DFT results

Formula, Space group, System, measured, Theory, Remark, Result
Ag8 Al1, "I4/mmm, No. 139", -, -, GFN1-xTB (tight binding), -, incompressibility 101 GPa
Mg1 O6 Ta2, "P321, No. 150", -, -, r²SCAN, -, electron–LO-phonon coupling constant αe 4.41; Eb (electron polaron) 393 meV; ⟨ħω_LO⟩ 83 meV
Cr1 K1 O7 V2, "P2/c, No. 13", -, -, r²SCAN+U shifted to the HSE06 gap, -, refractive index n for 589 nm light polarised at 47° to the c axis 2.13; RI at 589 nm (vibration direction 36° from a) 2.22; refractive index n along [010] at λ = 589 nm 2.34
Al1 Cr1 Ge1 O6, "P4₂nm, No. 102", -, -, r²SCAN+U, -, per-atom electron population of the occupied Al(3p) states 0.6; mean energy of the filled aluminum 3p states measured from the Fermi level -4.64 eV; per-atom electron population of the occupied Cr(3d) states 3.9; mean energy of the filled chromium 3d states measured from the Fermi level -3.83 eV; per-atom electron population of the occupied Ge(4s) states 0.6; mean energy of the filled germanium 4s states measured from the Fermi level -8.25 eV
La3 Se4 Y1, "Cmmm, No. 65", -, -, r²SCAN+rVV10, -, "unscreened free-carrier plasma energy ħω_p 5.18 eV; minimum principal-axis bare plasma energy ħω_p,min 5.10 eV; energy of the lowest-lying plasmon 11.54 eV; plasmonic FOM (−Re ε/Im ε) at 633 nm 0.75; absorptance averaged over the solar spectrum in the opaque limit 40 %; visible light transmission (VLT) through a 10 nm film 70 %"
theta-Al₂O₃, -, negative charge carriers (e⁻), -, r²SCAN + SOC, -, S at carrier concentration 1e+18 cm⁻³ and T = 600 K -464 μV K⁻¹; S at carrier concentration 1e+19 cm⁻³ and T = 600 K -270 μV K⁻¹; S at carrier concentration 1e+20 cm⁻³ and T = 600 K -104 μV K⁻¹
Cs4 I5 Tl1, "I4, No. 79", -, -, r²SCAN+rVV10, -, per-atom electron population of the occupied Cs(5p) states 6.0; band center ε_5p − E_VBM of occupied Cs states -7.22 eV; per-atom electron population of the occupied Tl(6s) states 2.0; band center ε_6s − E_VBM of occupied Tl states -3.70 eV; per-atom electron population of the occupied Tl(6p) states 0.9; per-atom electron population of the occupied I(5p) states 5.7
Ag1 In1 Ir1 Mg1, "P4̄2m, No. 111", -, -, MS-PBEl, doubtful: it includes the strain energy of another functional's geometry, energy relative to the ordered F4̄3m structure -6.838 meV/atom
"GaN (112̄0) [P6₃mc]/BiGaO₃ (010) [Pcca] heterojunction, lattice match 4", -, -, -, r²SCAN+rVV10 with HSE06 band edges, -, VBM of GaN relative to BiGaO₃ 0.646 eV; CBM of GaN relative to BiGaO₃ 0.905 eV
As1 K2 Pb2 Sb1, "P3m1, No. 156", "germanium at the antimony position, 1 of 4 replaced", -, optB88-vdW, -, substitutional energy 0.96 eV
K2AgInCl6, P21/c, -, -, r²SCAN+rVV10, -, ΔE_hull 0.0 meV/atom; E_coh per atom 3.23 eV per atom; crystallographic density Dx 3.29 g/cm³
Rb2 Se2 Te1, "Imm2, No. 44", -, -, r²SCAN+rVV10, -, mh* along c 0.83 m0; mh* along a 1.6 m0; mh* along b 2.6 m0
chalcopyrite CdGeAs2, I-42d, -, "shear modulus 28 GPa, Young's modulus 76.2 GPa, Poisson's ratio 0.315, C11 94.5 GPa (chalcopyrite, single crystal, 290 K, ultrasonic wave velocity), C12 59.6 GPa (tetragonal, single crystal, 298 K), C13 59.6 GPa (single crystal)", r²SCAN, -, shear modulus (isotropic average) 30.9 GPa; E (polycrystalline average) 79.4 GPa; orientation-averaged Poisson's ratio 0.284; elastic tensor component C11 92.3 GPa; elastic tensor component C12 46.4 GPa; elastic tensor component C13 48.5 GPa
Al7 Ga4 La3, "C2/m, No. 12", "neutral missing aluminum atom, 4i, frac. coords. 0.33 0 0.97, μ_Al at the Al-rich limit", -, r²SCAN, -, ΔEf without atomic relaxation 0.75 eV
Cu1 Li2 Rb3 Sb2, "R3̄m, No. 166", -, -, r²SCAN+rVV10, -, total magnetic moment per atom 0.00 μB per atom
MgB₉N (0001) [R3̄m]/K₂SiF₆ (111) [Fm3̄m] heterojunction, -, -, -, r²SCAN+rVV10 with HSE06 band edges, -, VBM of MgB₉N relative to K₂SiF₆ 5.96 eV; CBM of MgB₉N relative to K₂SiF₆ -1.89 eV
Na2Ba4W2O11, Amm2, -, -, r²SCAN, -, ΔE_hull 0.0 meV/atom; E_coh per atom 5.80 eV per atom; crystallographic density Dx 6.35 g/cm³; formation enthalpy with spin-orbit coupling -2.770 eV per atom
Al (100) [Fm3̄m] on a LiH (100) [Fm3̄m] substrate, -, -, -, r²SCAN+rVV10, this method failed a lab check: work of separation, ideal work of separation (W_sep) 0.467 J m-2
Hf4 Sc1 Se8, "R3̄m, No. 166", -, -, r²SCAN, -, shear modulus of elasticity 40.5 GPa; tensile modulus 98.9 GPa; Poisson's ratio 0.22; crystallographic density Dx 7.51 g/cm³; bulk modulus 57.8 GPa; elastic anisotropy (universal index) 0.52
Co1 In1 La3, "R3̄c, No. 167", -, -, r²SCAN, -, per-atom electron population of the occupied In(5s) states 1.3; mean energy of the filled indium 5s states measured from the Fermi level -4.87 eV; per-atom electron population of the occupied In(5p) states 2.3; mean energy of the filled indium 5p states measured from the Fermi level -0.83 eV
CsLi2(OH)3, Cmcm, (110) surface, -, r²SCAN, -, specific surface energy 0.20 J m-2
I1 Li1 Mn1 O6, "P312, No. 149", -, -, r²SCAN, -, basal-plane hole effective mass 3.2 m0; mh* along c 2.3 m0
CdZnSe2, P3m1, -, -, r²SCAN+rVV10, -, phonon contribution to the Helmholtz free energy (T = 50 K) 24 meV/atom; phonon contribution to the Helmholtz free energy (T = 100 K) 18 meV/atom; phonon contribution to the Helmholtz free energy (T = 200 K) -7 meV/atom; phonon contribution to the Helmholtz free energy (T = 298 K) -43 meV/atom; phonon contribution to the Helmholtz free energy (T = 600 K) -197 meV/atom; phonon contribution to the Helmholtz free energy (T = 1000 K) -461 meV/atom
Ge1 Li1, "Cmcm, No. 63", -, -, r²SCAN, -, transport spin polarization (negative if minority spins dominate) 0.00 %; minimum directional plasma frequency 3.80 eV; largest plasma energy ħω_p along any direction 6.18 eV; product of bulk resistivity and electron mean free path 16.8 10⁻¹⁶ Ω m²; best-axis resistivity scaling figure of merit ρ0 × λ 12.1 10⁻¹⁶ Ω m²; product of bulk resistivity and mean free path along the least favourable axis 29.9 10⁻¹⁶ Ω m²